DFT results

| compound | symmetry | system | experiment | theory | remark | result |
|---|---|---|---|---|---|---|
| SrCrF4 | I4/mcm | spins alternating (101) planes | - | PBEsol+U | - | calculated minimum direct energy gap 3.711 eV |
| Pb4SnS4Se | R-3m | +1% biaxial strain parallel to (0001) | - | GAM | - | calculated minimum direct energy gap 0.733 eV |
| HfPtS2Se2 | C2/m | - | - | DFT-HSE06 | - | calculated minimum direct energy gap 1.242 eV |
| C6H11NO2 | P-1 | +1% [010] uniaxial strain | - | r2SCANh | doubtful: a label or description may not fit the structure that was computed | calculated minimum direct energy gap 6.263 eV |
| ordered In0.25Ga0.5Al0.25Sb | I-4 | +3% [110] uniaxial strain | - | DFT-HSE06 | - | calculated minimum direct energy gap 0.783 eV; strain energy per atom 6.620 meV per atom; uniaxial stress (+ tensile, − compressive) 2.294 GPa |
| C13H6Se12 | P-1 | - | - | HSEsol | - | calculated minimum direct energy gap 1.494 eV |
| Ba2H3I | P-3m1 | (11-20) slab, 11.1 Å thin film | - | HLE16 | - | calculated minimum direct energy gap 3.276 eV |
| Sr3In2As4 | C2/m | - | - | r2SCAN0 | - | calculated minimum direct energy gap 1.860 eV |
| Rb2TeO2F4 | I4/m | -1.5% [100] uniaxial strain | - | GW (G0W0 from r2SCAN) | - | calculated minimum direct energy gap 7.481 eV; median optical excitation energy 17.57 eV |
| Pb5Hg2S6Se | Imm2 | - | - | AM05 | - | calculated minimum direct energy gap 0.917 eV |
| niobium pentafluoride (NbF5) | P4/n | P = 6 GPa | - | vdW-DF | - | calculated minimum direct energy gap 4.514 eV |
| CH2ClI | Pna21 | - | - | TM | - | calculated minimum direct energy gap 3.741 eV |
| Ga4P2AsSb | P3m1 | - | - | r2SCANh | - | calculated minimum direct energy gap 0.366 eV |
| Ba4N2S | Fd-3m | - | - | DFT-r2SCAN | - | calculated minimum direct energy gap 0.952 eV |
| GaAl2N2P | P3m1 | (11-20) surface, 10.0 Å film | - | HISS | - | calculated minimum direct energy gap 1.568 eV |
| marcasite iron ditelluride | Pnnm | P = 4.5 GPa | - | DFT-PBEsol | doubtful: the gap is so narrow that the bands may be crossed or inverted | calculated minimum direct energy gap 0.625 eV |
| PbBe3S3Se | Pmm2 | - | - | B3PW91 | - | calculated minimum direct energy gap 2.145 eV |
| zinc tin phosphide (ZnSnP2) | P-4m2 | - | ZnSnP2 (I-42d): band gap = 1.66 eV | evGW@r2SCAN | - | calculated minimum direct energy gap 1.511 eV |
| Mg2ZnS3 | P63/mcm | at the lattice parameters of Mg2ZnSe3 | - | HSEsol | - | calculated minimum direct energy gap 2.942 eV |
| Sr2ScNbO6 | C2/m | strained +2.4% in shear between [001] and [010] | - | SCAN0 | - | calculated minimum direct energy gap 5.676 eV |
| ScNbO4 | Cmmm | -1.6% uniaxial strain along [100] | unstrained ScNbO4 (monoclinic wolframite-type, P2/c): band gap = 4.8 eV (powder, UV-vis diffuse reflectance) | HLE16 | - | calculated minimum direct energy gap 2.337 eV |
| ordered LiGa0.5Al0.5Se0.75S1.25 | P1 | - | - | DFT-r2SCAN | - | calculated minimum direct energy gap 3.603 eV |
| InGaAlAs3 | Imm2 | - | - | DD-r2SCANH | - | calculated minimum direct energy gap 1.396 eV |
| MgZn3O4 | R-3m | at 8 GPa | MgZn3O4 (alloy, P63mc): band gap = 3.83 eV (film, optical absorption) | DFT-PBEsol | - | calculated minimum direct energy gap 1.764 eV |
| antimony triselenide (Sb2Se3) | R-3c | - | Sb2Se3 (phase not stated): smallest direct gap = 1.17 eV (polycrystal, stoichiometric) | MVS | - | calculated minimum direct energy gap 0.989 eV |
| ordered Cu2GeSe1.5S1.5 | Pmm2 | Pmm2 site ordering, fraction of unlike pairs = 56% | - | DFT-HSE06 | doubtful | calculated minimum direct energy gap 0.259 eV |
| ordered In1.25Ga0.25Al0.5O3 | P1 | +2% biaxial strain parallel to (100) | - | DD-r2SCANH | - | calculated minimum direct energy gap 4.580 eV |
| CABB double perovskite | - | - | Cs2AgBiBr6 (Fm-3m): smallest direct gap = 2.5 eV (film, optical absorption) | r2SCAN+D3(BJ) | - | calculated minimum direct energy gap 2.684 eV |
| Ca2SnS3 | P-3m1 | - | - | DFT-r2SCAN | - | calculated minimum direct energy gap 1.981 eV |
| LiBaSb | P-6m2 | at the lattice parameters of LiBaAs | - | HSE06@PBE | - | calculated minimum direct energy gap 0.970 eV |
| In3Al4P4As3 | R3m | P = 6 GPa | - | DFT-r2SCAN | - | calculated minimum direct energy gap 1.516 eV |
| Rb2CaCdAs2 | P-4m2 | - | - | DFT-PBEsol | - | calculated minimum direct energy gap 0.679 eV |